DFT results

OSZn2 [P-4m2, #115] | r2SCAN meta-GGA | calculated band gap Eg: 1.04 eV [measured: ZnO0.5S0.5 (alloy): band gap = 2.6 eV (films by pulsed laser deposition and ALD)]
fcc Ir [Fm-3m] | DFT (PBEsol) (remark: doubtful) | dimensionless electron–phonon coupling λel-ph: 0.396 [measured: electron–phonon coupling constant = 0.33 (by McMillan's formula, from Tc and Debye temperature, assuming mu* = 0.13)]
Al2IrRh [P4/mmm, #123] | DFT (PBEsol) | electronic DOS in a window of about ±0.2 eV centered on the Fermi energy: 0.259 states/eV per atom | mean magnitude of the group velocity on the Fermi surface: 4.601 10⁵ m/s | polycrystalline shear modulus in the Voigt-Reuss-Hill approximation: 105.6 GPa | isotropic Young's modulus in the Voigt–Reuss–Hill (VRH) scheme: 274.7 GPa | stiffness matrix element C11: 337.1 GPa | stiffness matrix element C12: 172.4 GPa
potassium telluride [Fm-3m, #225] | HSE06@PBE | calculated band gap Eg: 2.94 eV
Ir2Mn6N [C2/m, #12] | r2SCAN meta-GGA | mass density: 10.36 g/cm3 | energy above the convex hull of competing phases: 35 meV atom⁻¹ | cohesive energy: 4.68 eV atom⁻¹ | density of states at the Fermi level: 0.45 per eV per atom
niobium oxytrifluoride [Cmcm, #63] | the Bethe-Salpeter equation (on r²SCAN's bands) | Eb^BSE (lowest singlet exciton): 1.103 eV | energy of the first bright exciton relative to the lowest singlet exciton: 0.000 meV | total oscillator strength per unit volume of the lowest-energy bright exciton: 2.09 per nm³ | oscillator strength of the first bright exciton along its strongest polarization direction: 6.3 per nm³ | exciton singlet–triplet splitting: 99.1 meV
Br2CsGeI [Amm2, #38] | r²SCAN+rVV10 | atomic volume: 37.3 Å³ per atom
AsTeZr2 [P63/mmc, #194] | r2SCAN meta-GGA | atomic volume: 22.7 Å³ per atom
GeTe4Zr [Cmc21, #36] | a calculation of effective masses (r²SCAN on HSE06+D3's structure, without spin-orbit coupling) | smallest principal effective mass of holes: 0.32 m_e | hole effective mass in the heaviest direction: 0.82 m_e | energy separation to the next band at the valence band maximum: 0.25 eV | smallest vertical gap to the next band up among states near the conduction band edge: 0.00 eV | minimum splitting between the top two valence bands near the VBM: 0.14 eV
AgFeOBr2 [P21/c] | r²SCAN+U+rVV10 | mass density: 5.09 g/cm3 | energy above the convex hull of competing phases: 87 meV atom⁻¹
zinc oxide, uniaxially strained by +0.75% along [0001] | WC | atomic volume: 11.9 Å³ per atom [measured: unstrained ZnO (P63mc): volume = 11.90 Å³/atom (293 K, diffraction)]
SrMg2Pd2 [P4/nmm] | r2SCAN meta-GGA | atomic volume: 22.2 Å³ per atom